With r2SCAN+rVV10, we obtain for Zr2NS2Cl (space group P-3m1) a V/N of 20 Å^3/atom.

Calculations on Cr1 Ge1 Te2 (space group P4/mmm) with r2SCAN+rVV10 yield a V/N of 25 Å^3/atom.

With MEAM (force field), we obtain for Pd (palladium) (+1.5% isotropic strain within the (001) plane) a V/N of 15 Å^3/atom. As measured, unstrained Pd (Fm-3m) has a volume of 14.75 Å³/atom (diffraction).

With r2SCAN, we obtain for Al1 Na1 O4 Si1 (space group I-4) a V/N of 13 Å^3/atom. Experimentally, Al1 Na1 O4 Si1 (P32) has a volume of 13.44 Å³/atom (300 K, diffraction).